When NaCaRh2In2 (space group P2_1/m) is calculated with r²SCAN, the density is 6.43 g/cm³, the energy relative to competing phases is 91 meV/atom, the crystal binding energy relative to isolated atoms is 3.53 eV atom⁻¹ and the D(E_F) is 0.36 per eV per atom.
When 4H-SnS2 (space group P6_3mc) is calculated with HSE06+D3, the calculated bandgap energy is 2.00 eV. In experiments on it, the band gap is 2.22 eV (4-layer polytype, optical absorption).
We ran r2SCANh on Cd2B2O5 (space group Pc) and found that its total magnetic moment per atom is 0.00 μB/atom.
When a two-dimensional (2D) nanosheet of As2Te3 (space group C2/m) (thickness of 2 layers) is calculated with PET-OMat-S+D3(BJ) (machine-learned potential), the cleaving energy is 0.58 J/m^2.
We ran PET-OMat on CaIrSi3 (space group I4mm) and found that its (∂P/∂T)_V at 300 K (MLIP) is 3.28 MPa/K.
We ran r2SCAN+U on NiMo2O6 (space group C2/m) and found that its formation energy per atom is -1.71 eV atom⁻¹.
We ran r2SCAN+rVV10 on LiMnTe2 (space group P3m1) and found that its density is 4.43 g/cm³, its energy relative to competing phases is 197 meV/atom, its crystal binding energy relative to isolated atoms is 3.06 eV atom⁻¹ and its D(E_F) is 0.42 per eV per atom.
We ran r²SCAN on MnCo2Ni (space group Fm-3m) and found that its density is 8.39 g/cm³, its crystal binding energy relative to isolated atoms is 4.32 eV atom⁻¹ and its D(E_F) is 1.006 per eV per atom.
We ran LAK on wurtzite AlN (space group P6_3mc) (-2% (0001) biaxial strain) and found that its calculated minimum vertical band gap is 5.737 eV. In the lab, unstrained AlN (P63mc) shows a band gap of 6.1 eV.
We ran r²SCAN on LaPtGe (space group P-62m) and found that its volume per atom is 22.3 Å^3/atom.
When half-Heusler TiIrSb (space group F-43m) is calculated with r²SCAN, the density is 10.39 g/cm³, the energy relative to competing phases is -228 meV/atom and the crystal binding energy relative to isolated atoms is 5.70 eV atom⁻¹.
When Ta2MoB6 (space group R-3m) is calculated with PBEsol, the density is 10.83 g/cm³, the mean nearest-neighbour distance is 1.969 Å, the a is 5.304 Å, the unit-cell parameter c is 9.869 Å, the average bond length from Ta to its 12 closest atoms is 2.416 Å and the average bond length from Mo to its 12 closest atoms is 2.412 Å.